DFT results

monoclinic Ag3O(SO4) in #9 by DFT (r2SCAN) (remark: the magnetic order is undecided) → net magnetic moment 0.00 μB/atom
hexagonal W2Fe3Si in #194 by DFT (r2SCAN) → net magnetic moment 1.22 μB/atom
hexagonal Y10RuCd3 in #194 by DFT (r2SCAN) → net magnetic moment 0.11 μB/atom
orthorhombic Cr2O5 in #63 by r2SCAN+U+rVV10 → net magnetic moment 0.00 μB/atom
1T-VTe2 in #164, +2.25% [1-100]/[11-20] shear strain by DFT (LDA) → net magnetic moment 0.23 μB/atom
Cu3Sn2O5 in P21/c by r2SCAN+rVV10 → net magnetic moment 0.00 μB/atom
Ba2Ti2O5 in P4/mmm by r2SCAN+U → net magnetic moment 0.00 μB/atom
triclinic MnPd4Au in #2 by HSE12s → net magnetic moment 0.00 μB/atom
tetragonal TiCr2Mn3 in #123 by DFT (r2SCAN) → net magnetic moment 0.42 μB/atom
orthorhombic Ba6Y3Cu9O20 in #47 by DFT (r2SCAN) → net magnetic moment 0.00 μB/atom
rhombohedral ZnAs2Cl2 in #166 by rev-vdW-DF2 → net magnetic moment 0.00 μB/atom
tetragonal RhIr5 in #123 by r2SCAN+rVV10 → net magnetic moment 0.00 μB/atom
rhombohedral Sr7LaGe2V6O24 in #166 by DFT (r2SCAN) → net magnetic moment 0.17 μB/atom
tetragonal Ti2Co4GaAl in #123, P4/mmm ordering, 100% unlike pairs by DFT (r2SCAN) → net magnetic moment 0.25 μB/atom
Na2CaTa2Nb2O8 in Pbcm by DFT (r2SCAN) → net magnetic moment 0.00 μB/atom
monoclinic Na2CePuBr8 in #10 by r2SCAN+U → net magnetic moment 0.00 μB/atom
orthorhombic MnTeI in #59 by r2SCAN+rVV10 → net magnetic moment 1.33 μB/atom
hexagonal MnRhGa in #194 by DFT (r2SCAN) → net magnetic moment 1.29 μB/atom
Co2Ga2Se5 in P-3m1, at 3 GPa by optB88-vdW → net magnetic moment 0.22 μB/atom
tetragonal Gd2Cu in #139 by DFT (r2SCAN) → net magnetic moment 5.30 μB/atom
monoclinic Li2GeTe3 in #12 by r2SCAN+rVV10 → net magnetic moment 0.00 μB/atom
Gadox (Gd2O2S), under biaxial strain of +1.5% in the (11-20) plane by HSE03 → net magnetic moment 2.80 μB/atom
cubic GdIrZn4 in #216 by DFT (r2SCAN) → net magnetic moment 0.00 μB/atom
cubic Rb4Mg3VF12 in #229 by r2SCAN+U → net magnetic moment 0.15 μB/atom
monoclinic CuF3 in #12, under biaxial strain of -2.4% in the (001) plane by r2SCAN+SOC → net magnetic moment 0.50 μB/atom
C2H12F6N2O6P2U2 in P-1 by r2SCAN+rVV10 → net magnetic moment 0.06 μB/atom
orthorhombic Cs2AgF4 in #64 by DFT (LDA) → net magnetic moment 0.00 μB/atom; vs lab value: saturation moment per atom 0.1286 μB (saturation magnetization)
tetragonal TaCo in #129 by r2SCAN+SOC → net magnetic moment 0.62 μB/atom
orthorhombic EuNi2Ga3 in #63 by DFT (r2SCAN) → net magnetic moment 0.00 μB/atom
monoclinic CsNbSBr4 in #5 by rev-vdW-DF2 → net magnetic moment 0.00 μB/atom
trigonal Ti4In2CO in #164 by r2SCAN+rVV10 (remark: the magnetic order is undecided) → net magnetic moment 0.00 μB/atom
WMoO6 in Fm-3m by DFT-PBEsol → net magnetic moment 0.00 μB/atom